Simulation summary

HSE06 predicts that Ag₄Cu₂Ga (#139) has a calculated energy gap of 0.0 eV.

HSE06 predicts that YBiO₄ (#88) has a calculated energy gap of 2.5 eV.

r2SCAN gives the Cu₂Ni₃Sn₂(010) surface (#8) (9.7 Å film) a calculated energy gap of 0.0 eV.

HSE06+D3(BJ) predicts that HfVSn₂S₈ (#156) (spins alternating (10-10) planes) (remark: doubtful) has a calculated energy gap of 0.8 eV.

ωB97X predicts that ordered GaP₀.₂₅As₀.₇₅ (#121) (on the lattice of Al4PAs3) has a calculated energy gap of 5.6 eV. Experimentally, GaP0.25As0.75 (alloy, F-43m) has a band gap of 1.72 eV (film, photoluminescence).

r2SCAN predicts that SiN2 (Pa-3) (+2% uniaxial strain along [111]) has a calculated energy gap of 5.4 eV.

r2SCAN+rVV10 predicts that Ga₂TeS₂ (#9) has a calculated energy gap of 2.2 eV.

HSE06 predicts that ordered Cs₀.₅K₀.₅Br (#166) (at 3 GPa) has a calculated energy gap of 5.9 eV.

r2SCAN+rVV10 gives Zn₂AsBr (#122) a calculated energy gap of 1.7 eV.

HSE06 predicts that Li7Ag2 (P-31m) has a calculated energy gap of 0.0 eV.

SCAN predicts that Hf₂NbTe₆ (#162) has a calculated energy gap of 0.0 eV.

rMGGAC gives Rb3TeF (Pm-3m) (+3% biaxial strain in the (001) plane) a calculated energy gap of 3.2 eV.

HSE06 predicts that Pt₄Ag₆LiAu (#139) has a calculated energy gap of 0.0 eV.

HSE06 gives Tl₅Se₂I (#140) a calculated energy gap of 1.0 eV.

r2SCAN predicts that LaPdZn₃ (#194) has a calculated energy gap of 0.0 eV.

HSE06 predicts that Li₅MnN₂ (#47) has a calculated energy gap of 0.0 eV.